First-principles data

caesium bismuth bromide perovskite / PBE+D3 / a-axis length 7.972 Å / c lattice constant 9.884 Å; vs expt.: a = 7.967, c = 9.842 Å (layered vacancy-ordered perovskite, 300 K, powder XRD)
Ti4InPbN2 in #187, -3.6% (0001) biaxial strain / DFT-r2SCAN / a-axis length 3.054 Å / c lattice constant 14.18 Å / ρ 7.852 g/cm3 / mean NN distance 2.315 Å / shortest N–neighbor distance in the first coordination shell 2.083 Å / largest N–ligand distance in the first coordination shell 2.107 Å
Sr2Pd6Ge3 in #157 / DFT-r2SCAN / a-axis length 7.559 Å / c lattice constant 4.327 Å
Ba4GeTeI2 in #10 / DFT-r2SCAN / a-axis length 8.686 Å / lattice parameter b 4.979 Å / c lattice constant 8.784 Å / ρ 4.641 g/cm3 / mean NN distance 3.404 Å / conventional unit-cell parameter β 109.1 °
ZnZrO3 in Pnma / DFT-r2SCAN / a-axis length 5.407 Å / lattice parameter b 7.930 Å / c lattice constant 5.344 Å / ρ 5.931 g/cm3 / mean NN distance 2.019 Å
ReOF2, Bi substituting for Re in a sheet, 1 in 8 / DFT-r2SCAN / a-axis length 3.727 Å / lattice parameter b 5.433 Å / vertical distance between the top and bottom atoms 5.815 Å / mean distance between the dopant and its 4 nearest neighbours 2.178 Å / ΔA_atom/A_atom -0.387 %
K2CuIn3Se6 in C2/c / DFT-PBE / a-axis length 11.714 Å / lattice parameter b 11.732 Å / c lattice constant 21.876 Å / unit cell parameter beta 97.84 °
WOCl4 (tungsten tetrachloride oxide) in #79 / DFT-HSE06 / a-axis length 9.574 Å; vs expt.: a = 8.48, c = 3.99 Å
Ti4Mn3Fe in #139, ε_[001] = -0.8%, uniaxial / DFT-r2SCAN / a-axis length 4.192 Å / c lattice constant 23.45 Å / ρ 6.644 g/cm3 / mean NN distance 2.553 Å / shortest Ti–neighbor distance in the first coordination shell 2.550 Å / largest Ti–ligand distance in the first coordination shell 2.568 Å
Ag15P4S16Cl3 in #220 / DFT-HSE06 / a-axis length 15.02 Å / ρ 4.632 g/cm3 / mean NN distance 2.298 Å / shortest Cl–neighbor distance in the first coordination shell 2.647 Å / largest Cl–ligand distance in the first coordination shell 2.647 Å; vs expt.: a = 14.838 Å (diffraction)
Y8Hf8Zn15Cd in #107 / DFT-r2SCAN / a-axis length 9.635 Å / c lattice constant 13.86 Å
Cu2HfSe2Te in P-1, P substituting for Se (next to 3 Cu and 1 Hf), 1 in 8 / DFT-r2SCAN / a-axis length 3.914 Å / lattice parameter b 7.176 Å / c lattice constant 10.14 Å / mean distance between the dopant and its 4 nearest neighbours 2.322 Å / relative variation of the volume per atom -1.021 %
As2SbTe3 in #164 / r2SCAN+rVV10 / a-axis length 4.114 Å / c lattice constant 23.54 Å / ρ 6.301 g/cm3 / mean NN distance 2.873 Å
MgLiVO4 in #63, at 10 GPa / DFT-HSE06 / a-axis length 5.475 Å / lattice parameter b 8.364 Å / c lattice constant 6.037 Å / ρ 3.512 g/cm3 / mean NN distance 1.755 Å / shortest V–neighbor distance in the first coordination shell 1.656 Å; vs expt.: MgLiVO4 (Cmcm): a = 5.628, b = 8.612, c = 6.238 Å (293 K, diffraction, on the paper's own axes)
PtSn4 in #68 / DFT-r2SCAN / a-axis length 6.481 Å / lattice parameter b 11.51 Å / c lattice constant 6.432 Å / ρ 9.272 g/cm3 / mean NN distance 2.799 Å / mean bond length at the Pt site for 8-fold coordination 2.809 Å; vs expt.: a = 6.421, b = 11.359, c = 6.377 Å (orthorhombic PtSn4 type, single crystal, 300 K, Ccca setting, single-crystal X-ray diffraction, on the paper's own axes)
TiPt2S2Se4 in #156, at 0.5 GPa / r2SCAN+rVV10 / a-axis length 3.619 Å / c lattice constant 16.28 Å / ρ 7.356 g/cm3 / mean NN distance 2.473 Å